We ran HSE06 on tetragonal SrRhGa intermetallic (#129) (ε_biax = -1.5% in the (001) plane) and found that its theoretical band gap is 0.00 eV.
When orthorhombic lanthanum zinc silicide (La3Zn2Si) (#65) (same cell size and shape as La3Zn2Ga) is calculated with r2SCAN, the theoretical band gap is 0.00 eV.
We ran DSH on Al6WO12 (R-3) (at 2 GPa) and found that its theoretical band gap is 5.82 eV.
We ran r²SCAN+SOC on orthorhombic TaPt intermetallic (#63) (ε_biax = -3% in the (010) plane) and found that its theoretical band gap is 0.00 eV. Experimentally, unstrained TaPt (phase not stated) has a band gap of 0 eV (a metal, no gap).
When orthorhombic Sr4Ca3 intermetallic (#71) is calculated with r2SCAN, the theoretical band gap is 0.00 eV.
When GdAgHg22Cd8S32 (P-42m) is calculated with HSE06, the theoretical band gap is 0.85 eV.
We ran G0W0 from HSE06 on zincblende CdTe (based on the r²SCAN-rVV10 crystal structure) and found that its theoretical band gap is 1.97 eV. Measurements on CdTe (F-43m) find a band gap of 1.5 eV (zinc blende).
We ran PBEsol+D3 on a sheet of SnGeTe4 and found that its theoretical band gap is 0.00 eV.
When rhombohedral WMo2Ni intermetallic (#166) is calculated with HSEsol, the theoretical band gap is 0.00 eV.
When monoclinic HfSiC2 (#8) (same cell size and shape as TiSiC2) is calculated with HSE06 (remark: doubtful: a control may not isolate what it is meant to, or may not be quite as described), the theoretical band gap is 1.32 eV.
We ran LAK on Cr2GaC MAX phase (#194) ([0001] axis strained by +3%, remaining dimensions unchanged) and found that its theoretical band gap is 0.00 eV. In experiments on unstrained Cr2GaC (Cr2AlC type, P63/mmc), the band gap is 0 eV (a metal, no gap).
We ran HSE06 on rhombohedral titanium oxide (Ti3O2) (#167) and found that its theoretical band gap is 0.00 eV.
We ran HSE06 on orthorhombic YFeO3 (remark: doubtful: the run may have ended in a false, metastable or unconverged electronic or spin state) and found that its theoretical band gap is 0.69 eV. In the lab, it shows a band gap of 2.6 eV (n-type).
We ran HSE06 on Cu2AuIn2 (P3m1) (on the lattice of Ni2AuIn2) and found that its theoretical band gap is 0.00 eV.
We ran mBJ on monoclinic NbNO2F6 (#12) and found that its theoretical band gap is 4.72 eV.
When Ba2ScZrS6 (P21/c) is calculated with HSE06, the theoretical band gap is 0.00 eV.
We ran r2SCAN on triclinic bismuth tantalum oxide (Bi4Ta2O11) (#2) and found that its theoretical band gap is 3.29 eV.
We ran r2SCAN on Ba8PdAu2P (P2/m) and found that its theoretical band gap is 0.00 eV.
We ran HSE12s on monoclinic rubidium chromium sulfide (RbCr5S8) (#12) and found that its theoretical band gap is 1.80 eV.
We ran HSE06 on half-Heusler ZrCoBi (uniaxial strain ∥ [110]: +1%) and found that its theoretical band gap is 1.26 eV.
We ran r2SCAN on Be3N2 (Ia-3) and found that its theoretical band gap is 3.99 eV. In the lab, Be3N2 (Ia-3) shows a band gap of 3.8 eV (film, ellipsometry).
We ran MS-PBEl on trigonal MnSeF (#156) and found that its theoretical band gap is 0.00 eV.
We ran PBEsol on CaY3 (Pmm2) and found that its theoretical band gap is 0.00 eV.
We ran r2SCAN on tetragonal silver chromium sulfide (Ag3CrS4) (#121) and found that its theoretical band gap is 0.00 eV.